Computed values

crystal	symmetry	functional	remark	bulk over shear modulus	longitudinal sound speed [km/s]	transverse sound speed [km/s]	mean sound speed [km/s]	Debye temperature [K]	minimum lattice thermal conductivity [W/(m K)]	measured
Mg2MnTeO6	R3, No. 146	r2SCAN+U	-	2.12	7.02	3.78	4.22	564	1.6	-
AgTe	C2/m, No. 12	r2SCAN+rVV10	metallic, and in good metals electrons carry most of the heat	2.68	2.78	1.39	1.55	157	0.36	-
SrNb4O6	P4/mmm, No. 123	r²SCAN	metallic, and in good metals electrons carry most of the heat	1.78	7.37	4.17	4.64	591	1.6	-
C10H18CoN2O8	P2_1/c, No. 14	r2SCAN+rVV10	-	2.07	4.51	2.44	2.73	390	1.2	-
cubic hafnium dioxide	-	r²SCAN	-	2.20	6.35	3.38	3.77	508	1.5	HfO2 (P21/c): Debye temperature = 484 K (polycrystal, from elastic constants, from sonic-resonance elastic moduli)
Ca3Si4	Immm, No. 71	r²SCAN	metallic, and in good metals electrons carry most of the heat	1.46	6.87	4.11	4.55	481	1.1	-
C13H14Cl2N2Zn	P2_1/m, No. 11	r2SCAN+rVV10	-	3.72	3.16	1.41	1.59	217	0.70	-
Mg8Zn2Al	Immm	r²SCAN	metallic, and in good metals electrons carry most of the heat	1.80	5.57	3.15	3.50	382	0.89	-
La2AuIn3	Pmm2	r²SCAN	metallic, and in good metals electrons carry most of the heat	1.74	3.64	2.08	2.31	228	0.48	-
SrAu3Bi3	P6_3/m, No. 176	r2SCAN+rVV10	metallic, and in good metals electrons carry most of the heat	3.26	2.60	1.22	1.37	136	0.31	-
HfTiN	C2/m, No. 12	r²SCAN	metallic, and in good metals electrons carry most of the heat	2.00	5.64	3.09	3.45	426	1.1	-
HfRh6Zn5	Cmmm	r²SCAN	metallic, and in good metals electrons carry most of the heat	2.40	5.22	2.70	3.02	374	1.0	-
Mn2TiGa	Fm-3m, No. 225	r²SCAN	metallic, and in good metals electrons carry most of the heat	1.50	4.95	2.94	3.26	400	1.0	-
Y2ScSe4	Imma, No. 74	r2SCAN+rVV10	metallic, and in good metals electrons carry most of the heat	1.47	4.81	2.87	3.17	323	0.69	-
Y3ScMg4	P4/mmm, No. 123	r²SCAN	metallic, and in good metals electrons carry most of the heat	1.64	5.10	2.96	3.28	327	0.69	-
Ag2NiVSe4	P-42m, No. 111	r2SCAN+rVV10	-	2.89	2.85	1.39	1.56	158	0.36	-
La3Pd4Ga2	C2/m	r²SCAN	metallic, and in good metals electrons carry most of the heat	4.02	3.75	1.62	1.83	194	0.49	-
LaAu3In	Cmcm	r²SCAN	metallic, and in good metals electrons carry most of the heat	6.90	2.86	1.00	1.13	118	0.33	-
MgHfRhZn	F-43m, No. 216	r²SCAN	metallic, and in good metals electrons carry most of the heat	2.61	4.59	2.31	2.59	303	0.79	-
CuC4N10H10Br2	P-1, No. 2	r2SCAN+rVV10	-	1.66	3.70	2.14	2.38	323	0.93	-
Y6Se5S	C2/m	r²SCAN	metallic, and in good metals electrons carry most of the heat	1.91	4.91	2.73	3.04	316	0.70	-
CaPdGa2Al	Imm2, No. 44	r²SCAN	metallic, and in good metals electrons carry most of the heat	2.37	4.78	2.48	2.78	309	0.76	-
Hf3NbZn12	P4/mmm, No. 123	r²SCAN	metallic, and in good metals electrons carry most of the heat	2.42	4.43	2.28	2.56	304	0.80	-
CsKAuSb	P2_1/m, No. 11	r2SCAN+rVV10	-	2.42	2.35	1.21	1.36	121	0.24	-
Sc2Ru	I4/mmm, No. 139	r²SCAN	metallic, and in good metals electrons carry most of the heat	1.75	5.36	3.05	3.39	373	0.87	-
dicalcium nitride (Ca2N)	P-3m1, No. 164	r2SCAN+rVV10	metallic, and in good metals electrons carry most of the heat	2.65	5.06	2.54	2.84	295	0.68	-
ordered Ba0.5Ca0.5Si	Pmc2_1, No. 26	r²SCAN	metallic, and in good metals electrons carry most of the heat	1.51	4.66	2.76	3.06	300	0.61	-
Er2Ni12As7	P-6, No. 174	r²SCAN	metallic, and in good metals electrons carry most of the heat	3.08	5.03	2.39	2.69	337	0.97	-
Mg6AgGa2	C2/m, No. 12	r²SCAN	metallic, and in good metals electrons carry most of the heat	3.86	4.28	1.88	2.12	234	0.62	-
tetragonal praseodymium orthovanadate	I4_1/amd, No. 141	r²SCAN	-	3.08	6.10	2.91	3.27	396	1.1	-
Sc2Co3Pt	R-3m	r²SCAN	metallic, and in good metals electrons carry most of the heat	2.19	5.29	2.82	3.15	383	1.0	-
Mg4NbRh5	P4/mmm, No. 123	r²SCAN	metallic, and in good metals electrons carry most of the heat	2.09	5.30	2.87	3.20	385	1.0	-